DFT results

r2SCAN meta-GGA gives orthorhombic BeSiP2 (Pna2_1) a shear modulus of 75 GPa and a tensile modulus of 180 GPa.
r2SCAN+rVV10 gives tetragonal Cs2SeI4 (I4/mmm) a shear modulus of 5.7 GPa, a tensile modulus of 14.2 GPa, a Poisson ratio of 0.25, a ρ of 4.07 g/cm³, a bulk modulus under hydrostatic loading of 9.7 GPa and a universal anisotropy index A^U of 0.28.
r2SCAN meta-GGA predicts that tetragonal ThMg2Si2 (P4/mmm) has a shear modulus of 60 GPa and a tensile modulus of 146 GPa.
r2SCAN meta-GGA predicts that tetragonal Ba3Lu2O6 (I4/mmm) has a shear modulus of 43 GPa.
r2SCAN+rVV10 predicts that orthorhombic lead cyanamide (PbCN2) (Pnma) has a shear modulus of 14.9 GPa, a tensile modulus of 39.9 GPa, a Poisson ratio of 0.34, a ρ of 6.61 g/cm³, a bulk modulus under hydrostatic loading of 38.3 GPa and a universal anisotropy index A^U of 0.66. Measurements on it find a density of 6.8 g/cm³.
r2SCAN meta-GGA gives tetragonal CaCo4B4 (P4_2/n) a shear modulus of 130 GPa, a tensile modulus of 322 GPa, a Poisson ratio of 0.24, a ρ of 5.88 g/cm³, a bulk modulus under hydrostatic loading of 205 GPa and a universal anisotropy index A^U of 0.28.
r2SCAN meta-GGA gives TiTa5 (Cmmm) a shear modulus of 56.9 GPa, a tensile modulus of 154 GPa, a Poisson ratio of 0.36, a ρ of 14.7 g/cm³, a bulk modulus under hydrostatic loading of 179 GPa and a universal anisotropy index A^U of 0.18.
r2SCAN meta-GGA gives hexagonal Sc2GeN (P6_3/mmc) a shear modulus of 88.4 GPa, a tensile modulus of 216 GPa, a Poisson ratio of 0.22, a ρ of 4.78 g/cm³, a bulk modulus under hydrostatic loading of 131 GPa and a universal anisotropy index A^U of 0.01.
r2SCAN meta-GGA gives tetragonal chromium diboride (CrB2) (I4_1/amd) a shear modulus of 197 GPa and a tensile modulus of 473 GPa. In experiments on CrB2 (P6/mmm), the shear modulus is 175 GPa (single crystal, 300 K, rectangular parallelepiped resonance) and the Young's modulus is 540 GPa.
DFT (PBEsol) gives hexagonal Tb2MgCu6Al9 (P6/mmm) a shear modulus of 74 GPa and a tensile modulus of 180 GPa.
r2SCAN meta-GGA predicts that ThAs2 (Pnma) has a shear modulus of 56.5 GPa, a tensile modulus of 141 GPa, a Poisson ratio of 0.25, a ρ of 8.71 g/cm³, a bulk modulus under hydrostatic loading of 95.1 GPa and a universal anisotropy index A^U of 0.23.
r2SCAN meta-GGA gives tetragonal Y5Pd2As (I4/mcm) a shear modulus of 21.3 GPa, a tensile modulus of 58.3 GPa, a Poisson ratio of 0.37, a ρ of 6.19 g/cm³, a bulk modulus under hydrostatic loading of 71.4 GPa and a universal anisotropy index A^U of 5.1.
r2SCAN+U+rVV10 predicts that triclinic NaW6CCl18 (P1) has a shear modulus of 11.2 GPa, a tensile modulus of 27.6 GPa, a Poisson ratio of 0.24, a ρ of 4.71 g/cm³, a bulk modulus under hydrostatic loading of 17.2 GPa and a universal anisotropy index A^U of 0.07.
r2SCAN+rVV10 gives monoclinic CuSiF6·4H2O (P2_1/c) a shear modulus of 19.1 GPa, a tensile modulus of 48.2 GPa, a Poisson ratio of 0.26, a ρ of 2.75 g/cm³, a bulk modulus under hydrostatic loading of 30.8 GPa and a universal anisotropy index A^U of 1.5. In experiments on CuSiF6·4H2O (P21/c), the density is 2.535 g/cm³ (monoclinic).
r2SCAN meta-GGA gives Sc2Ru4Ga3 (C2/m) a shear modulus of 67.4 GPa, a tensile modulus of 178 GPa, a Poisson ratio of 0.32, a ρ of 8.58 g/cm³, a bulk modulus under hydrostatic loading of 164 GPa and a universal anisotropy index A^U of 0.55.
r2SCAN meta-GGA gives tetragonal Ru2SiB2 (I4/mmm) a shear modulus of 176 GPa, a tensile modulus of 442 GPa, a Poisson ratio of 0.26, a ρ of 8.10 g/cm³, a bulk modulus under hydrostatic loading of 299 GPa and a universal anisotropy index A^U of 0.29.
r2SCAN+rVV10 predicts that monoclinic C2H7O8PSr (P2_1/c) has a shear modulus of 23.0 GPa, a tensile modulus of 58.7 GPa, a Poisson ratio of 0.28, a ρ of 2.60 g/cm³, a bulk modulus under hydrostatic loading of 41.6 GPa and a universal anisotropy index A^U of 1.1.
r2SCAN meta-GGA predicts that PdTl (P213) has a shear modulus of 18.1 GPa and a tensile modulus of 50.8 GPa.
r2SCAN meta-GGA gives orthorhombic Zr6CoPt2 (Amm2) a shear modulus of 32.2 GPa, a tensile modulus of 89.4 GPa, a Poisson ratio of 0.39, a ρ of 9.34 g/cm³, a bulk modulus under hydrostatic loading of 133 GPa and a universal anisotropy index A^U of 0.13.
r2SCAN meta-GGA gives hexagonal Ni2MnTe3 (P6_3/mmc) a shear modulus of 29 GPa and a tensile modulus of 76 GPa.
r2SCAN meta-GGA predicts that orthorhombic Tm2NiSn6 (Cmmm) has a shear modulus of 43.7 GPa, a tensile modulus of 109 GPa, a Poisson ratio of 0.25, a ρ of 8.68 g/cm³, a bulk modulus under hydrostatic loading of 70.4 GPa and a universal anisotropy index A^U of 0.21.
r2SCAN meta-GGA predicts that orthorhombic BaTiOF4 (Pbcm) has a shear modulus of 28.4 GPa, a tensile modulus of 73.7 GPa, a Poisson ratio of 0.30, a ρ of 4.70 g/cm³, a bulk modulus under hydrostatic loading of 56.7 GPa and a universal anisotropy index A^U of 0.89.
r2SCAN+U predicts that monoclinic Sc2Ti4O9 (Cc) has a shear modulus of 77.0 GPa, a tensile modulus of 204 GPa, a Poisson ratio of 0.32, a ρ of 4.23 g/cm³, a bulk modulus under hydrostatic loading of 191 GPa and a universal anisotropy index A^U of 0.07.
r2SCAN meta-GGA gives Mn7Fe (Fm-3m) a shear modulus of 70 GPa.
r2SCAN meta-GGA gives cubic ZrOsTe (F-43m) a shear modulus of 73 GPa and a tensile modulus of 191 GPa.
r2SCAN+D4 gives triclinic As2OS2 (P-1) a shear modulus of 14 GPa and a tensile modulus of 33 GPa.
r2SCAN+U gives triclinic V5O12 (P1) a shear modulus of 51.7 GPa, a tensile modulus of 130 GPa, a Poisson ratio of 0.25, a ρ of 3.98 g/cm³, a bulk modulus under hydrostatic loading of 85.9 GPa and a universal anisotropy index A^U of 0.75.
r2SCAN+rVV10 gives tetragonal Hf2NbTe2 (I4/mmm) a shear modulus of 38 GPa and a tensile modulus of 95 GPa.
r2SCAN meta-GGA predicts that tetragonal LaZn2Ge2 (I4/mmm) has a shear modulus of 27.0 GPa, a tensile modulus of 72.7 GPa, a Poisson ratio of 0.35, a ρ of 6.94 g/cm³, a bulk modulus under hydrostatic loading of 78.7 GPa and a universal anisotropy index A^U of 1.6.
r2SCAN+rVV10 predicts that rhombohedral La8IrSe4S3 (R-3m) has a shear modulus of 36.9 GPa, a tensile modulus of 95.2 GPa, a Poisson ratio of 0.29, a ρ of 6.57 g/cm³, a bulk modulus under hydrostatic loading of 75.3 GPa and a universal anisotropy index A^U of 0.70.
r2SCAN meta-GGA gives Ti4GaC2 (Cmcm) a shear modulus of 121 GPa and a tensile modulus of 296 GPa.
r2SCAN meta-GGA predicts that cubic Ba2LaAuO6 (Fm-3m) has a shear modulus of 55.5 GPa, a tensile modulus of 146 GPa, a Poisson ratio of 0.31, a ρ of 7.37 g/cm³, a bulk modulus under hydrostatic loading of 130 GPa and a universal anisotropy index A^U of 1.3.